DFT results

Heusler PbMnRh2 / DFT-r2SCAN / cell volume per atom: 16.1 Å³ per atom [lab value: volume 15.87 Å³/atom (diffraction)]
BaGeS2 in Pmc21 / r2SCAN+rVV10 / cell volume per atom: 26.0 Å³ per atom
ZnHfIn in I4mm / DFT-r2SCAN / cell volume per atom: 19.3 Å³ per atom
NiLa2S in R-3m / r2SCAN+rVV10 / cell volume per atom: 25.5 Å³ per atom
CoIrRu4 in P3m1 / DFT-PBEsol / cell volume per atom: 13.0 Å³ per atom
CaSb2F12 in C2 / rVV10 / cell volume per atom: 14.7 Å³ per atom
ordered Ba0.25Sr0.5Ca0.25S in Cmmm, -3% biaxial strain parallel to (001) / DFT-PBEsol / cell volume per atom: 25.8 Å³ per atom
Dy2Ba3O5Cl2 in I4/mmm / DFT-r2SCAN / cell volume per atom: 20.3 Å³ per atom
C14H16N2O3S in Pc / r2SCAN+rVV10 / cell volume per atom: 9.4 Å³ per atom
AlGeTaO6 in P4_2nm, +1% axial strain in the [001] direction / DFT-HSE06 / cell volume per atom: 10.0 Å³ per atom
ordered Mg0.5Zn0.5BeS2 in I-4 / DFT-HSE06 / cell volume per atom: 17.5 Å³ per atom
ErDyRb2Se4 in P2/m / r2SCAN+rVV10 / cell volume per atom: 29.7 Å³ per atom
HfMgSb in P4/nmm / DFT-PBEsol / cell volume per atom: 22.3 Å³ per atom
ordered Sr0.25Ca0.75Sn1.5Ge0.5P2 in R-3m / DFT-r2SCAN / cell volume per atom: 24.1 Å³ per atom
C18H14Cl2PdSe2 in P-1 / r2SCAN+rVV10 / cell volume per atom: 11.3 Å³ per atom
Ga27As25N2 in R3m / DFT-r2SCAN / cell volume per atom: 21.7 Å³ per atom